Computed values

Q: What does PBEsol give for TiMn2ZnO6 in No. 146 (+1.5% (0001) biaxial strain, out-of-plane dimension fixed)?
A: The m_h* (harmonic average over directions) is 1.527 m₀, the largest local spin magnetic moment μ_spin is 3.857 Bohr magnetons, the E_strain is 6.073 meV/atom and the mean in-plane stress σ_∥ (positive = tensile) is 6.387 GPa.

Task: estimate the PBEsol result for NbW7 in R-3m.
Answer: density of states N(E) averaged over approximately E_F ± 0.4 eV 0.420 states/eV per atom

Task: estimate the r2SCAN result for Zn2GeAs4 in No. 62.
Answer: Zn 3d PDOS per atom integrated over occupied states 10, band center ε_3d − E_VBM of occupied Zn states -7.34 eV, Ge 4s PDOS per atom integrated over occupied states 1.4, band center ε_4s − E_VBM of occupied Ge states -9.41 eV, Ge 4p PDOS per atom integrated over occupied states 2.5 and As 4s PDOS per atom integrated over occupied states 1.7

Q: What does PBEsol give for Al5Ru in No. 164?
A: The lowest zone-centre optic mode frequency (negative when imaginary) is 74.96 cm⁻¹, the 300 K lattice-scattering resistivity in the basal plane is 5.885 uOhm cm, the phonon-limited resistivity along the c axis at 300 K is 6.403 uOhm cm, the electron-phonon coupling strength λ is 0.436 and the mean free path of electrons at 300 K is 14.87 nm.

In the lab, CoCl2 (R-3m) shows an optical gap of 3.35 eV (single crystal, charge-transfer absorption edge).
Task: estimate the CAM-B3LYP result for CdCl2-type CoCl2 (at the r2SCAN+U+rVV10 geometry).
Answer: calculated lowest direct bandgap 7.28 eV

Q: What does r2SCAN give for TiSr2BaO5 in No. 71?
A: The C11 is 230 GPa, the C12 is 55.1 GPa, the C13 is 75.9 GPa, the C22 is 215 GPa, the C23 is 54.1 GPa and the C33 is 235 GPa.

Task: estimate the r2SCAN result for a randomly substituted solid solution of SrW0.75Cr0.25O4 in No. 88.
Answer: ΔH_mix 4.1 meV/atom, mixing enthalpy interaction parameter 0.131 eV per shared site, density 5.77 g cm⁻³ and relative excess volume V^E/V_Vegard 0.3 %

Task: estimate the r2SCAN+U and HSE06 result for ScFeSr2O5 in No. 36.
Answer: frequency of the highest polar LO mode 694 cm⁻¹

Task: estimate the LDA result for a sheet of TiBi in P4/nmm (1 layer).
Answer: density of states N(E) averaged over approximately E_F ± 0.2 eV 0.837 states/eV per atom

Q: What does r2SCAN+rVV10 with HSE06 band edges give for the Pb(111)/GaSe monolayer junction (remark: this method failed a lab check: a barrier's change between two contacts, against spectra)?
A: The n-type SBH is 0.590 eV and the p-type SBH is 2.40 eV.

Q: What does r2SCAN+rVV10 with HSE06 band edges give for the RbF(100)/rhombohedral BaTiO3(11-20) heterojunction?
A: The valence-band edge of the film above that of the substrate is -2.16 eV and the conduction-band edge of the film above that of the substrate is 1.92 eV.

Task: estimate the r2SCAN result for RhFe2 in No. 65.
Answer: reflectance at 450 nm 56 %, reflectance at 550 nm 56 %, reflectance at 633 nm 55 % and reflectance at 650 nm 56 %

Q: What does r2SCAN give for SrRh3Al2 in P6/mmm?
A: The avg. Bader charge (Sr) is 1.38 e, the avg. Bader charge (Rh) is -1.65 e and the avg. Bader charge (Al) is 1.79 e.

Q: What does r2SCAN give for La2YCoSn in P4/mmm?
A: The bulk modulus B_0 is 58 GPa.

Q: What does r2SCAN give for TiNbIrPt in Pmmm?
A: The Ti 3d PDOS per atom integrated over occupied states is 2.8, the occupied Ti 3d band center relative to the Fermi level is -2.00 eV, the Nb 4d PDOS per atom integrated over occupied states is 4.3, the occupied Nb 4d band center relative to the Fermi level is -2.75 eV, the Ir 5d PDOS per atom integrated over occupied states is 7.9 and the occupied Ir 5d band center relative to the Fermi level is -3.28 eV.

Task: estimate the HSE06 result for the Al_Zn defect in Zn3Te2Se in No. 9 (Wyck. 4a, frac. coords. 0 0.08 0).
Answer: trap level E_t − E_v (+/0) 2.21 eV and trap depth E_c − E_t (+/0) 0.02 eV

Q: What does r2SCAN+U+rVV10 give for the (10-1) surface plane of N2H7VO5P in No. 4 (HO termination above N)?
A: The O surface-atom displacement along the outward normal, referenced to the slab center is -0.01 angstrom and the H surface-atom displacement along the outward normal, referenced to the slab center is -0.30 angstrom.

Task: estimate the LDA result for chalcopyrite SnCdAs2 (+1% strain applied along the [110] axis) (remark: without LO-TO splitting).
Answer: highest phonon wavenumber at q = 0 (without LO–TO splitting) 226 cm⁻¹

Task: estimate the r2SCAN result for AgZr2Sc2 in No. 139.
Answer: interband ε_2 at 0.5 eV 62, interband ε_2 at 0.75 eV 66, interband ε_2 at 1 eV 43, interband ε_2 at 1.25 eV 33, interband ε_2 at 1.5 eV 23 and interband ε_2 at 2 eV 14

Q: What does r2SCAN+rVV10 with HSE06 band edges give for the S_N defect in P2N6H10S in No. 14 (atomic position 4e: 0.17, 0.62, 0.68)?
A: The number of unpaired electrons per defect of charge +1 is 0.00, the number of unpaired electrons per defect of charge 0 is 1 and the number of unpaired electrons per defect of charge -1 is 0.00.

Task: estimate the r2SCAN with HSE06 band edges result for the Ge_Ca defect in CaGeO3 perovskite in No. 62 (remark: further charges may be stable).
Answer: trap level E_t − E_v (2+/0) 2.38 eV and trap depth E_c − E_t (2+/0) 1.51 eV

Q: What does G0W0 from HSE06 give for Bi2TlK2F10 in No. 127?
A: The minimum direct G0W0 band gap (HSE06 starting point) is 4.78 eV.

Q: What does r2SCAN+U give for MnGa2WO8 in Cmmm?
A: The high-frequency edge of the phonon DOS is 876 cm⁻¹, the DOS-weighted average phonon frequency ω_av is 400 cm⁻¹, the first-moment Debye temperature is 767 K, the width of the largest phonon bandgap is 0 cm⁻¹, the zero-point energy correction is 74.3 meV/atom and the isochoric specific heat capacity (298 K) is 0.429 J/g·K.

Q: What does r2SCAN give for Cu5Ca in No. 155?
A: The maximum ρλ over the transport axes is 18.6 ×10⁻¹⁶ Ω m².

Q: What does r2SCAN+rVV10 give for PdKCl3 in No. 12?
A: The K 3p PDOS per atom integrated over occupied states is 6.0, the band center ε_3p − E_VBM of occupied K states is -12.21 eV, the Pd 4d PDOS per atom integrated over occupied states is 8.8, the band center ε_4d − E_VBM of occupied Pd states is -1.57 eV, the Cl 3p PDOS per atom integrated over occupied states is 5.5 and the band center ε_3p − E_VBM of occupied Cl states is -2.49 eV.

Task: estimate the r2SCAN result for LaPtTl in P-62m.
Answer: volume per atom 25 Å3/atom

Q: What does r2SCAN give for ZnCuTi4 in No. 123?
A: The bulk modulus B_0 is 128 GPa.

Task: estimate the r2SCAN result for Bi2Na in No. 227.
Answer: volume per atom 34 Å3/atom

Q: What does r2SCAN give for amorphous Ga0.9La0.1O1.09N0.27 on 4H-SiC (remark: a learned potential made the glass)?
A: The dielectric layer mass density is 5.216 g cm⁻³ and the electronic dielectric constant of the gate insulator is 3.881.

Task: estimate the PBEsol result for Ag2CuAu9 in No. 65 (under 4 GPa pressure).
Answer: density of states N(E) averaged over approximately E_F ± 0.4 eV 0.269 states/eV per atom

Task: estimate the r2SCAN+rVV10 with HSE06 band edges result for Pna21 MgSiN2(100) on 4H SiC(10-10), fit 2.
Answer: valence-band edge of the film above that of the substrate -0.326 eV and conduction-band edge of the film above that of the substrate 2.12 eV

Q: What does r2SCAN+rVV10 give for UZnCsSe3 in No. 63?
A: The formation energy from the elements is -1.4 eV atom⁻¹.